When GeSe (Pnma) is measured, the volume is 22.91 Å³/atom (diffraction). We ran r²SCAN+D4 on GeSe (#40) and found that its volume is 24.3 Å³/atom.
We ran r²SCAN+rVV10 on a chemically disordered alloy of Cd0.75Mn0.25Se (#216) and found that its average sphere-integrated spin moment magnitude per Mn atom is 4.30 Bohr magnetons.
When magnesium at the indium position in ZnInGeAs3 (#8) is calculated with HSE06 hybrid DFT, the (0/-) defect level above the top of the valence band is 0.05 eV and the (0/-) defect level below the bottom of the conduction band is 0.26 eV.
We ran r²SCAN+rVV10 with HSE06 band edges on selenium at the tellurium position in α-GaGeTe (in the growth that favours it most) and found that its formation energy (EF = Eg/2) is 0.04 eV.